Table 6. First ionization energy of some elements
Element	IE (eV)
nickel	7.64
plutonium	6.03
krypton	14.00
niobium	6.76